Computed values

At the MACE-MPA-0 (machine-learned potential) level, AlPOTe3 in P1 shows an E_f of -0.6 eV per atom. At the HSE level, Pd2GeSi in P2_1 (cell parameters taken from Ni2GeSi) shows a calculated band gap of 0.0 eV. At the r2SCAN+U level, LaZnNiFeO6 in Cm shows an absolute value of eQV_zz/h at the zinc nucleus of 6.52 MHz, a highest Zn NQR frequency of 1.93 MHz, an electric field gradient Vzz at Ni of 0.89 ×10²¹ V/m², an electric field gradient asymmetry η at the nickel nucleus of 0.38, an absolute value of eQV_zz/h at the nickel nucleus of 3.50 MHz and a highest Ni NQR frequency of 1.79 MHz. At the r2SCAN+rVV10 level, C21H15BiO6 in R3 shows an electron effective mass mn* (density of states) of 6.2 m_0, an effective density of states for electrons at T = 300 K of 3.9e+20 per cm³, an energy separation between the two lowest conduction bands of 0.01 eV, a hole effective mass of 3.7 m_0, an effective hole mass for density of states calculations of 10 m_0 and a VB effective density of states at 300 K of 8e+20 per cm³. According to r²SCAN, the (0001) YPtP surface in P-6m2 (top layer half a layer of Y, then PtP) has a change in distance of the outermost Y atoms from the slab midplane on relaxation of -0.42 Å. Measurements on unstrained WO3 (P4/nmm) find a volume of 13.83 Å³/atom (diffraction). According to PET-OMAD-S (machine-learned potential), WO3 in P4/nmm (-2.4% biaxial strain in the (100) plane) has an atomic volume of 14 Å³ per atom. According to r²SCAN, BiScO4 in Cmmm has a band-gap shift per unit pressure of 35.3 meV/GPa, a calculated V(dE_g/dV) of -5.72 eV, a calculated derivative of the smallest direct gap with respect to ln V of -5.72 eV and a B of 162 GPa. At the HSE level, CoC4N2H4F2 in Cmmm (remark: not the ground state) shows a magnetization M of 0.2 μB per atom. At the r²SCAN level, Nb2B in I4/mcm shows an absolute value of eQV_zz/h at the boron nucleus of 1.36 MHz and a highest B NQR frequency of 0.678 MHz. According to Slack's formula on r2SCAN+rVV10's elastic constants, PtSiS in P213 has a lattice thermal conductivity at 300 K from the Slack model of 14.1 W m-1 K-1. At the r2SCAN + SOC level, Sc(SeO3)Br in Pnma shows a spin-orbit-induced spin splitting in the valence band of 0.00 meV, a spin-splitting parameter α of the valence band of 0.00 eV Å, a conduction band spin-splitting energy of 0.00 meV and a k-linear conduction-band spin-splitting coefficient of 0.00 eV Å. At the HSE06 + SOC level, Al0.875Ga0.125As0.5P0.5/Al0.375Ga0.625As0.25P0.75 on GaP(001) shows a conduction-band offset (Al0.375Ga0.625As0.25P0.75 minus Al0.875Ga0.125As0.5P0.5) of 0.257 eV, a valence-band offset (Al0.875Ga0.125As0.5P0.5 minus Al0.375Ga0.625As0.25P0.75) of -0.122 eV, a calculated band gap of Al0.875Ga0.125As0.5P0.5 of 1.848 eV and a calculated band gap of Al0.375Ga0.625As0.25P0.75 of 1.983 eV. According to r2SCAN with HSE06 band edges, the Mg_Al defect in sillimanite (Al2SiO5) (crystallographic site 4a located at 0, 0, 0) (remark: further charges may be stable) has a number of unpaired electrons (q = 0) of 1 and a number of unpaired electrons (q = -1) of 0.00. According to r²SCAN, PtAsP in P2_1/c has a mean net atomic charge of Pt from Bader analysis of -0.26 e, a mean net atomic charge of As from Bader analysis of 0.19 e and a mean net atomic charge of P from Bader analysis of 0.06 e. Experimentally, Ca2Fe2O5 (Pnma) has an ordered moment of 4.5 μB (for Fe, 4.2 K). According to r²SCAN, dicalcium ferrite in Ima2 has a site magnetic moment (max.) of 3.73 μ_B, a net magnetization of 0.00 T and an energy gain of the FM state over the most stable alternative spin configuration of -302 meV per magnetic atom. According to r²SCAN, Hf3Ti4Sn2 in C2/m has a stiffness coefficient c44 of 103 GPa, a stiffness coefficient c55 of 55.8 GPa, a stiffness coefficient c66 of 85.2 GPa, a stiffness coefficient c15 of 0.7 GPa, a stiffness coefficient c25 of 11.2 GPa and a stiffness coefficient c35 of -7.2 GPa. At the MS2 level, Cs2SiH6 in Fm-3m (uniaxially strained by -2% along [001]) shows an atomic volume of 17 Å³ per atom. At the r2SCAN+rVV10 level, SrAsSe2F in P4/nmm (remark: has imaginary modes; without LO-TO splitting) shows a highest Γ-point phonon frequency of 347 cm⁻¹. At the TASK level, the (110) surface of MoO2 in Fm-3m (8.7 Å film) shows a conduction band minimum below the vacuum level of 3.0 eV. At the r2SCAN+rVV10 with HSE06 band edges level, the F_Se defect in 2H-molybdenum diselenide (remark: The perfect crystal gains by a distortion that a defect or a carrier set off in another calculation, so it is probably unstable at 0 K, and these numbers are for the undistorted form) shows a ZPL position for electron capture by a center of charge +1 of 0.84 eV, an E_rel (e⁻ capture at q = +1) of 0.29 eV, a mean phonon energy ħω for electron capture at q = +1 of 22 meV, a lower bound on the electron–phonon coupling strength (Huang–Rhys S) for electron capture at defect charge +1 of 13.1, a classical barrier for electron capture by multiphonon emission at a center of charge +1 of 0.26 eV and a peak photon energy emitted if electron capture by the +1 charge state is radiative of 0.55 eV. At the r2SCAN+U level, double perovskite CaMnTi2O6 in P4_2mc (temperature: 600 K) shows a third- to second-order force ratio F3/F2 in percent at classical thermal displacements of 20, a percentage contribution of four-phonon processes to the scattering of heat-carrying phonons of 15 and a percentage contribution of tunneling to thermal conductivity of 57. At the GLLB-SC level, BeZnGe2As4 in I-4 shows an electron effective mass m* of 0.21 m_0. According to r2SCAN+rVV10, UScPo3 in Cmcm has a resistivity × MFP, worst axis of 500 ×10⁻¹⁶ Ω m² and a spin polarization P of the electric current of 81 %. At the r²SCAN level, the Zn_Sn defect (next to 4 Ag, 2 Cu and 8 Ni) in Ni8AgCu3Sn4 in P4/mmm (sublattice concentration 1/8) shows a lattice parameter along the a axis of 3.908 Å, a c of 13.71 Å, an average distance from the dopant site to its 14 nearest neighbors of 2.779 Å and a change in average atomic volume of -1.560 %.